Within r2SCAN+U, GeO2 (germanium dioxide) (space group I4/m) is found to have a calculated direct band gap of 3.81 eV. When GeO2 (rutile, P42/mnm) is measured, the band gap is 4.68 eV.
C12H10O2 (space group P-1) was studied in r2SCAN+rVV10, where its C–H nearest-neighbor distance equals 1.08 Å, its C–O nearest-neighbor distance equals 1.23 Å and its dNN(C–C) equals 1.35 Å.
Antisite Al on the Ge sublattice in AgAlGe2O6 (space group C2/c) was studied in r2SCAN with HSE06 band edges (remark: further charges may be stable), where its photoluminescence linewidth at 300 K for recombination of a conduction-band electron with the defect in charge state 0 equals 0.65 eV.
CaMgAgGa2 (space group I-4m2) was studied in r²SCAN (remark: elastically unstable), where its second-order elastic constant C11 equals 42.2 GPa, its second-order elastic constant C12 equals 74.7 GPa, its second-order elastic constant C13 equals 47.6 GPa, its second-order elastic constant C33 equals 97.0 GPa, its second-order elastic constant C44 equals 37.0 GPa and its second-order elastic constant C66 equals 38.4 GPa.
Within r2SCAN + spin-orbit coupling, FeNi2 (space group Cm) is found to have a spin-only magnetisation of 1.52 T. Experimentally, FeNi2 (alloy, Fm-3m) has a saturation moment per atom of 1.444 μB (2 K, SQUID).
Within r²SCAN, LaNiIn4 (space group Cmcm) is found to have a Fermi-level density of states of 0.37 per eV per atom.
LiAuH2 (space group R-3m) (-2% uniaxial strain along [11-20]) was studied in LDA, where its lowest zone-center optical phonon frequency (negative if imaginary) equals 240.4 cm⁻¹.
Y2NiPd (space group Pmc21) was studied in r²SCAN, where its plasma energy ħω_p equals 3.61 eV, its RMS Fermi velocity equals 3.81 ×10⁵ m/s, its ρ0 × λ equals 15.2 ×10⁻¹⁶ Ω m², its ωp,min equals 2.89 eV, its largest principal value of ωp equals 4.05 eV and its product of bulk resistivity and mean free path (ρ0λ) along the optimal axis equals 12.7 ×10⁻¹⁶ Ω m².
Sc2PtGa8 (space group P4/mmm) was studied in r²SCAN, where its Fermi-level DOS projected onto Sc 3d orbitals (per eV per Sc atom) equals 0.46, its Fermi-level DOS projected onto Pt 5d orbitals (per eV per Pt atom) equals 0.16, its Fermi-level DOS projected onto Ga 4s orbitals (per eV per Ga atom) equals 0.088 and its Fermi-level DOS projected onto Ga 4p orbitals (per eV per Ga atom) equals 0.20.
Within GAM, Ag2CuBiO4 (space group P1) is found to have a density of electronic states g(E) within roughly 0.2 eV on either side of the Fermi level of 0.590 states/eV per atom.
MgCr2F12 (space group P-1) was studied in HSE06, where its maximum absolute local magnetic moment on Cr (atomic-sphere integration) equals 0.83 Bohr magnetons.
Ba2MgSb2 (space group Cmc21) was studied in r2SCAN and r2SCAN+rVV10 (remark: signs depend on the cell's orientation), where its lattice contribution to the linear electro-optic coefficient r33 equals -1.86 pm/V, its lattice contribution to the linear electro-optic coefficient r23 equals 1.39 pm/V, its lattice contribution to the linear electro-optic coefficient r42 equals 0.98 pm/V, its lattice contribution to the linear electro-optic coefficient r13 equals 0.54 pm/V and its lattice contribution to the linear electro-optic coefficient r51 equals 0.08 pm/V.
Within PBEsol, Sr2CoSbO6 (space group I4/m) (remark: not the ground state) is found to have a mass per unit volume of 6.178 g/cc, an average distance from each atom to its closest neighbor of 2.096 Å, a unit-cell parameter a of 5.524 Å, a c of 7.960 Å and a mean Sb-site bond distance (CN = 6) of 1.990 Å.
Li4RhOsO6 (space group C2) was studied in r²SCAN, where its mh* along b equals 9.5 m_0, its mh* (8° from a*) equals 12 m_0 and its hole effective mass at 8 degrees from the crystallographic c direction equals 28 m_0.
Within r2SCAN+U+rVV10, VOBr (vanadium(III) oxybromide) (space group Pmmn) (at 300 K) is found to have a median mean free path (MFP) of heat-conducting phonons of 21 nm, a median vg of heat-carrying phonons of 2.8 km s⁻¹ and a median heat-carrier lifetime of 7.9 ps.
Within HSE06, substitutional Be on the Al site in CuAlBr4 (copper(I) tetrabromoaluminate) (space group P-42c) (remark: further charges may be stable) is found to have a (0/1-) acceptor level above the valence band of 0.63 eV and a (0/1-) acceptor level below the conduction band of 3.35 eV.
Within r²SCAN, CaGa2Ge2 (space group P-3m1) is found to have a reflectance at 450 nm of 58 %, a reflectance at 550 nm of 50 %, a reflectance at 633 nm of 50 % and a reflectance at 650 nm of 50 %.
LiZn2GaCd (space group I-4m2) was studied in PBEsol, where its lowest zone-center optical phonon frequency (negative if imaginary) equals 61.97 cm⁻¹.
Ga4P3N (space group Cm) was studied in r²SCAN, where its bulk elastic modulus equals 99 GPa.
Within r²SCAN, the (110) facet of V2NbTa2C5 (space group I4/mmm) (8.7 Å film) is found to have a surface energy γ of 1.4 J m-2.
LiLa(CO3)2 (space group C2/c) (at 300 K) was studied in r²SCAN, where its LTC along the b-axis equals 2.0 W/mK.
Within r²SCAN, chalcopyrite silver indium telluride (temperature: 300) is found to have a largest eigenvalue of κ_lat (r2SCAN, phonon BTE, T = 300 K) of 2.04 W/mK, a direction-averaged phonon thermal conductivity of the isotopically pure crystal at 300 K from the Boltzmann transport equation with r2SCAN of 1.90 W/mK, a 4-phonon to total scattering rate ratio τ_4ph⁻¹/τ_tot⁻¹ for heat-carrying modes at 300 K (r2SCAN) of 31 %, a phonon mean free path at 50% cumulative lattice thermal conductivity at 300 K (BTE, r2SCAN) of 141.5 nm, a κph,a (300 K, r2SCAN BTE) of 1.83 W/mK and a lattice thermal cond. κ_latt ∥ b (T = 300 K, r2SCAN, Boltzmann eq.) of 1.83 W/mK. In experiments on AgInTe2 (I-42d), the thermal conductivity is 0.015 W/(cm K) (chalcopyrite).
HfS2 (hafnium disulfide) (space group P21/m) was studied in r2SCAN + spin-orbit coupling, where its intrinsic Seebeck coefficient at 900 K with DOS scattering equals -630 uV/K.
BaPdO2 (space group Cmcm) (at 600 K) was studied in r²SCAN, where its frequency below which phonons contribute 50% of κL equals 61 cm⁻¹ and its frequency below which phonons contribute 90% of κL equals 207 cm⁻¹.
BaCu3In2 (space group Cmcm) was studied in r²SCAN, where its reflectance at 450 nm equals 57 %, its reflectance at 550 nm equals 60 %, its reflectance at 633 nm equals 64 % and its reflectance at 650 nm equals 64 %.
The (210) surface of CuTeSe (space group P213) was studied in RPBE, where its surface energy γ equals 0.1 J m-2.
Within r²SCAN, Ti3Rh2Pd3 (space group P-62m) is found to have a volume-normalised absorption cross-section of a small spherical particle in water over 400–700 nm of 10 μm²/μm³ and a volume-normalised absorption cross-section of a small spherical particle in water over 700–1350 nm of 4.8 μm²/μm³.
Within PBEsol, β-MoGe2 (space group I4/mmm) (+2.4% biaxial strain in the (100) plane, other dimensions held) is found to have a density of electronic states g(E) within roughly 0.2 eV on either side of the Fermi level of 0.292 states/eV per atom, an avg. Fermi velocity vF of 3.925 10⁵ m/s, an energy difference ΔE with respect to the unstrained lattice of 20.72 meV atom⁻¹ and an average in-plane stress (σxx + σyy)/2 (tensile > 0) of 9.067 GPa.
Within LDA, SrCuSeF (space group P4/nmm) (+1.5% biaxial strain in the (001) plane) is found to have a cell volume per atom of 17 Å³ per atom. In experiments on unstrained SrCuSeF (P4/nmm), the volume is 18.25 Å³/atom (diffraction).
Pnma GdGaO3(001) on Cc Cu2GeSe3(010) was studied in r2SCAN+rVV10 with HSE06 band edges (remark: 4f levels left out), where its valence band lineup (GdGaO3 measured from Cu2GeSe3) equals -3.49 eV and its conduction band lineup (GdGaO3 measured from Cu2GeSe3) equals 1.85 eV.
GeV3O9 (space group Cc) was studied in r2SCAN+U shifted to the HSE06 gap, where its RI (long-wavelength limit) equals 2.17, its ε_inf equals 4.71, its n at 589 nm equals 2.80, its Δn(λ → ∞) equals 0.124, its birefringence at 589 nm equals 0.591 and its photon energy hν at the 1 per micron onset of direct absorption equals 1.98 eV.
Within HSE06+BSE, Li2TlPO4 (space group I-42m) (-1.5% uniaxial strain along [100], other dimensions held) is found to have a lowest direct exciton binding energy of 0.566 eV, a spectral position of the lowest-energy bright exciton of 3.914 eV and an index of refraction n at a wavelength of 589 nm accounting for electron-hole attraction of 2.141.